Computed values

With r2SCAN+rVV10, we obtain for La$_{6}$GeAs$_{3}$Cl$_{2}$ in C2/m a plasma frequency ω$_{p}$ of 3.49 eV, a Fermi-surface rms average of v$_{F}$ of 5.64 ×10⁵ m/s, an electrical resistivity times electron MFP of 23.6 ×10⁻¹⁶ Ω m², a ħω_p,min of 3.43 eV, a maximum plasma frequency of 3.52 eV and a best-axis ρλ of 22.6 ×10⁻¹⁶ Ω m². With vdW-DF-cx, we obtain for BaNiO3-type BaTiSe$_{3}$ (uniaxial strain ε = +2% along [0001]) an electronic density of states near the Fermi level (within about 0.2 eV) of 0.322 states/eV per atom. Calculations on FeCoAl$_{12}$ in Amm2 with r²SCAN yield a phonon cut-off frequency ν$_{max}$ of 463 cm-1, a phonon band centre of 252 cm-1, a Debye temperature from the first moment of the phonon density of states of 483 K, a largest phonon band gap of 0 cm-1, a zero-point vibrational energy (ZPVE) of 46.8 meV atom⁻¹ and a constant-volume specific heat capacity at 298 K of 0.697 J/(g K). Calculations on Cr$_{2}$ZrSbO$_{8}$ in Cmmm with r2SCAN+U yield a μ$_{0M}$ of 0.44 T and a spin polarization at E$_{F}$ of 100 %. With PET-MAD-S 1.6 (machine-learned potential), we obtain for SrTiBr6 in R-3m a C$_{11}$ of 11.95 GPa, a C$_{12}$ of 4.31 GPa, a C$_{13}$ of 5.41 GPa, a C$_{33}$ of 53.81 GPa and a C$_{44}$ of 4.82 GPa. With r2SCAN+rVV10, we obtain for RbLi2OsCl8 in P-1 a density-of-states mass of conduction electrons of 15 m_e, an effective conduction band density of states (300 K) of 1.5e+21 per cm³, a splitting between the lowest CB and the next like-spin CB of 0.10 eV, an effective mass of a hole (m*$_{h}$) of 8.0 m_e, a DOS effective mass m*$_{DOS}$ (holes) of 13 m_e and a N$_{V}$ (300 K) of 1.1e+21 per cm³. With r²SCAN, we obtain for PbTe in P63/mmc (-1.2% biaxial strain in the (11-20) plane) an average volume per atom of 35.0 Å³ per atom. When unstrained PbTe (Fm-3m) is measured, the volume is 33.60 Å³/atom (diffraction). Calculations on PrPd2Al in Pnma with r²SCAN yield a single-crystal elastic constant C11 of 122 GPa, a single-crystal elastic constant C12 of 97.8 GPa, a single-crystal elastic constant C13 of 80.5 GPa, a single-crystal elastic constant C22 of 173 GPa, a single-crystal elastic constant C23 of 78.2 GPa and a single-crystal elastic constant C33 of 122 GPa. Calculations on Tl$_{2}$CdBr$_{2}$F$_{2}$ in I4/mmm with r2SCAN+rVV10 yield a hole effective mass in the ab plane of 0.56 m_e and a c-axis hole effective mass of 9.0 m_e. Calculations on Sr$_{3}$Ti$_{2}$O$_{5}$F$_{4}$ in I4/mmm with r²SCAN yield a formation energy of -3.71 eV per atom. With r2SCAN with HSE06 band edges, we obtain for a C$_{\mathrm{N}}$ center in MgGeN$_{2}$ in Cm (2a site (0.2, 0, 0.09), in equilibrium with the host's decomposition products) a formation energy with the Fermi level at midgap of 3.00 eV. Calculations on Mo4MnSi3 in I4/mcm with r²SCAN yield an electric field gradient V$_{zz}$ at Mo of -4.56 ×10²¹ V/m², a η of the EFG at Mo of 0.22, a Mo quadrupolar coupling constant C$_{Q}$ (absolute value) of 2.43 MHz, a highest pure quadrupole resonance frequency of molybdenum of 0.721 MHz, an electric field gradient V$_{zz}$ at Mn of -4.14 ×10²¹ V/m² and a η of the EFG at Mn of 0.05. Calculations on a Ca$_{\mathrm{Y}}$ center in YF$_{3}$ in P-3c1 with HSE06 (remark: further charges may be stable) yield a (0/-) level relative to the valence band maximum of 0.95 eV and a (0/-) level's depth below the conduction band minimum of 9.07 eV. With r²SCAN, we obtain for LiH$_{2}$AsO$_{4}$ in Pna2$_{1}$ a ⟨q$_{Bader}$⟩(Li) of 0.91 e, a ⟨q$_{Bader}$⟩(H) of 0.67 e, a ⟨q$_{Bader}$⟩(As) of 2.84 e and a ⟨q$_{Bader}$⟩(O) of -1.27 e. Calculations on pyrochlore Ca$_{2}$Nb$_{2}$O$_{7}$ with r²SCAN yield a ΔE$_{hull}$ of 40 meV atom⁻¹, a crystal binding energy relative to isolated atoms of 6.52 eV per atom and a density of 4.42 g/cm³. In experiments on Ca2Nb2O7 (phase not stated), the density is 4.39 g/cm³. With r²SCAN, we obtain for MgGa4 in Imma an Im ε$_{inter}$ at ħω = 0.5 eV of 177, an Im ε$_{inter}$ at ħω = 0.75 eV of 109, an Im ε$_{inter}$ at ħω = 1 eV of 79, an Im ε$_{inter}$ at ħω = 1.25 eV of 54, an Im ε$_{inter}$ at ħω = 1.5 eV of 38 and an Im ε$_{inter}$ at ħω = 2 eV of 23. With r2SCAN+rVV10, we obtain for Rb2AsCl5 in I4mm a ΔE$_{hull}$ of 23 meV atom⁻¹, a crystal binding energy relative to isolated atoms of 3.03 eV per atom and a density of 2.94 g/cm³. With r²SCAN, we obtain for Zr$_{4}$CSb$_{2}$N in P-3m1 a ⟨q$_{Bader}$⟩(Zr) of 1.62 e, a ⟨q$_{Bader}$⟩(C) of -2.21 e, a ⟨q$_{Bader}$⟩(Sb) of -1.14 e and a ⟨q$_{Bader}$⟩(N) of -1.97 e. With r²SCAN, we obtain for SrLa$_{5}$N$_{6}$ in C2/m an average volume per atom of 18.5 Å³ per atom. Calculations on Ca2Cu(PO4)2 in P-1 with r2SCAN shifted to the HSE06 gap yield a photon energy hν at the 1 per micron onset of direct absorption of 4.91 eV, a theoretical optical absorption onset relative to E$_{g}$ of 0.59 eV, a photon energy hν at the 10 per micron onset of direct absorption of 5.04 eV, an absorption coefficient at 589 nm from direct transitions of 0.00 per μm and an ideal solar cell efficiency for a 0.5 μm thick absorber with direct absorption only of 0.0 %. Calculations on Hf$_{12}$Te$_{3}$S in P1 ((001)-plane biaxial strain: +3.6%) with r²SCAN (remark: doubtful) yield a total energy per atom referenced to zero strain of 36.07 meV atom⁻¹. Calculations on a Ge$_{\mathrm{Zr}}$ center in CaZrGeO$_{5}$ in P-1 (1a site at (0, 0, 0)) with r2SCAN with HSE06 band edges (remark: further charges may be stable) yield a (+/0) level relative to the valence band maximum of 1.29 eV and a (+/0) level's depth below the conduction band minimum of 4.38 eV. Calculations on CdZnSeS in P3m1 with r2SCAN with spin–orbit coupling yield an undoped Seebeck coefficient at 900 K of -704 uV/K. Calculations on ZrSn2PtSe8 in P2/m (at 2 GPa) with optB88-vdW (remark: doubtful: the gap is so narrow that the bands may be crossed or inverted) yield a theoretical electronic band gap of 0.06 eV.